Computed values

DFT-PBEsol gives the Ti-Mo compound Ti5Mo in Cmmm, no. 65 a minimum optical phonon frequency ω_min at the Γ point (imaginary modes negative) of 95.59 cm^-1.
MACE-MPA-0 (machine-learned potential) predicts that the Ta-Cr-Ir compound Ta2CrIr in P4/mmm, no. 123 (P = 4 GPa) has a minimum optical phonon frequency ω_min at the Γ point (imaginary modes negative) of 88.84 cm^-1.
DFT-PBEsol predicts that AlInGa2S4Se2 in P1, no. 1 has a minimum optical phonon frequency ω_min at the Γ point (imaginary modes negative) of 36.78 cm^-1.
DFT-r2SCAN gives Cu2CdSnSSe3 in Cm, no. 8 ([010] axis strained uniaxially by +3%) a minimum optical phonon frequency ω_min at the Γ point (imaginary modes negative) of 50.38 cm^-1.
DFT (LDA) predicts that NbSnS2Se2 in P-6m2 (at 1 GPa) has a minimum optical phonon frequency ω_min at the Γ point (imaginary modes negative) of 44.41 cm^-1.
MACE-MPA-0 (machine-learned potential) gives Ca2RuZnO6 (calcium ruthenium zinc oxide) in I4/m, no. 87 a minimum optical phonon frequency ω_min at the Γ point (imaginary modes negative) of -137.6 cm^-1.
DFT-PBEsol predicts that the Au-Sn compound AuSn2 in Pnnm, no. 58 has a minimum optical phonon frequency ω_min at the Γ point (imaginary modes negative) of 45.94 cm^-1.
PET-OMat-S (machine-learned potential) predicts that TiNi2In in Fm-3m has a minimum optical phonon frequency ω_min at the Γ point (imaginary modes negative) of 109.9 cm^-1.
PET-OMat-S (machine-learned potential) predicts that Ba2MnZn2As2O2 in I4/mmm (+1% biaxial strain in the (001) plane) has a minimum optical phonon frequency ω_min at the Γ point (imaginary modes negative) of 49.76 cm^-1.
DFT-r2SCAN predicts that ScInGaN3 (scandium indium gallium nitride) in P3m1, no. 156 (P = 6 GPa) has a minimum optical phonon frequency ω_min at the Γ point (imaginary modes negative) of 117.3 cm^-1, a direction-averaged lattice contribution to the thermal conductivity at 300 K of 9.134 W/m-K, a κ_L perpendicular to c at 300 K of 9.401 W/m-K, a lattice contribution to the c-axis thermal conductivity at 300 K of 8.601 W/m-K and an orientation-averaged phonon thermal conductivity at 300 K for isotopically pure material of 9.163 W/m-K.
DFT-r2SCAN gives BaB2HfO6 in R-3, no. 148 a minimum optical phonon frequency ω_min at the Γ point (imaginary modes negative) of 75.67 cm^-1.
PET-OMAD-S (machine-learned potential) gives In3As2Sb in Cmc2_1, no. 36 a minimum optical phonon frequency ω_min at the Γ point (imaginary modes negative) of 29.12 cm^-1, a direction-averaged lattice contribution to the thermal conductivity at 300 K of 7.134 W/m-K and an orientation-averaged phonon thermal conductivity at 300 K for isotopically pure material of 7.144 W/m-K.
SevenNet-0 (machine-learned potential) predicts that Cu2MnSiSe4 in I-42m, no. 121 (biaxial ε_∥ = +0.8%, (001) plane) has a minimum optical phonon frequency ω_min at the Γ point (imaginary modes negative) of 49.46 cm^-1.
DFT-r2SCAN predicts that Sc2Te3 (scandium telluride) in R-3c, no. 167 has a minimum optical phonon frequency ω_min at the Γ point (imaginary modes negative) of 59.58 cm^-1, a direction-averaged lattice contribution to the thermal conductivity at 300 K of 3.879 W/m-K, a κ_L perpendicular to c at 300 K of 3.221 W/m-K, a lattice contribution to the c-axis thermal conductivity at 300 K of 5.194 W/m-K and an orientation-averaged phonon thermal conductivity at 300 K for isotopically pure material of 3.949 W/m-K.
GFN1-xTB (tight binding) gives ordered Sn0.25Si0.375Ge0.375 in Pm, no. 6 ([001] axis strained uniaxially by +1%) a minimum optical phonon frequency ω_min at the Γ point (imaginary modes negative) of 33.78 cm^-1.
MACE-MPA-0 (machine-learned potential) predicts that Sc3InO (scandium indium oxide) in Pmmm, no. 47 has a minimum optical phonon frequency ω_min at the Γ point (imaginary modes negative) of 104.8 cm^-1.
SevenNet-l3i5 (machine-learned potential) gives NaLiAgF6 (sodium lithium silver fluoride) in P-31c, no. 163 a minimum optical phonon frequency ω_min at the Γ point (imaginary modes negative) of 47.07 cm^-1.
DFT-PBEsol predicts that Sn2TaNbO7 in Cm (+1% uniaxial strain along [001]) has a minimum optical phonon frequency ω_min at the Γ point (imaginary modes negative) of 50.78 cm^-1, a mean high-frequency relative permittivity of 6.559 and a polarization-averaged long-wavelength refractive index of 2.561.
DFT-PBEsol predicts that Ca2N2F in C2/c, no. 15 (biaxial ε_∥ = +2%, (001) plane) has a minimum optical phonon frequency ω_min at the Γ point (imaginary modes negative) of 136.8 cm^-1.
In experiments on Lu2Si2O7 (C2/m), the thermal conductivity is 4.4 W/(m K) (295 K). DFT-r2SCAN predicts that C-type Lu2Si2O7 has a minimum optical phonon frequency ω_min at the Γ point (imaginary modes negative) of 90.82 cm^-1, a direction-averaged lattice contribution to the thermal conductivity at 300 K of 9.969 W/m-K and an orientation-averaged phonon thermal conductivity at 300 K for isotopically pure material of 9.981 W/m-K.
DFT-r2SCAN gives the La-Pt-Zn compound LaPt4Zn in F-43m, no. 216 a minimum optical phonon frequency ω_min at the Γ point (imaginary modes negative) of 33.20 cm^-1.
EAM (force field) predicts that the Ag-Zr-Al compound AgZr2Al in P4/mmm, no. 123 has a minimum optical phonon frequency ω_min at the Γ point (imaginary modes negative) of 80.40 cm^-1.
PET-OMat-S (machine-learned potential) predicts that TiPSe in Immm, no. 71 (using the ZrPSe cell parameters) has a minimum optical phonon frequency ω_min at the Γ point (imaginary modes negative) of 43.52 cm^-1.
PET-OMAD-S+D3(BJ) (machine-learned potential) gives CuAlTe2 (copper aluminum telluride) in Pm, no. 6 (P = 0.5 GPa) (remark: doubtful) a minimum optical phonon frequency ω_min at the Γ point (imaginary modes negative) of 35.77 cm^-1.
PET-OMAD-S (machine-learned potential) predicts that the Pt-Pd-In compound PtPdIn in C2/m, no. 12 has a minimum optical phonon frequency ω_min at the Γ point (imaginary modes negative) of 70.95 cm^-1.
MACE-MPA-0 (machine-learned potential) gives Zr2PtNiGe2 in R3m a minimum optical phonon frequency ω_min at the Γ point (imaginary modes negative) of 90.49 cm^-1.
MACE-MPA-0 (machine-learned potential) predicts that LaIn2Ge2 (lanthanum indium germanide) in P-3m1, no. 164 has a minimum optical phonon frequency ω_min at the Γ point (imaginary modes negative) of 60.68 cm^-1.
DFT-HSE06 gives Rb2AuCl (rubidium gold chloride) in Cmcm, no. 63 ([010] axis strained uniaxially by +2.4%) a minimum optical phonon frequency ω_min at the Γ point (imaginary modes negative) of 24.67 cm^-1.
MACE-MPA-0 (machine-learned potential) predicts that TiVSi in P4/nmm (+2% uniaxial strain along [100]) has a minimum optical phonon frequency ω_min at the Γ point (imaginary modes negative) of 153.1 cm^-1.
DFT-PBEsol predicts that In2Ga2NSb3 in P3m1, no. 156 (using the In2Al2NSb3 cell parameters) has a minimum optical phonon frequency ω_min at the Γ point (imaginary modes negative) of 26.01 cm^-1.
DFT-PBEsol gives RbK2InCl4 (rubidium potassium indium chloride) in P2/m, no. 10 (biaxial ε_∥ = +0.75%, (001) plane) a minimum optical phonon frequency ω_min at the Γ point (imaginary modes negative) of 32.68 cm^-1, a mean high-frequency relative permittivity of 2.915 and a polarization-averaged long-wavelength refractive index of 1.707.
DFT-PBEsol predicts that the Al-W compound Al2W5 in R-3m, no. 166 has a minimum optical phonon frequency ω_min at the Γ point (imaginary modes negative) of 102.7 cm^-1.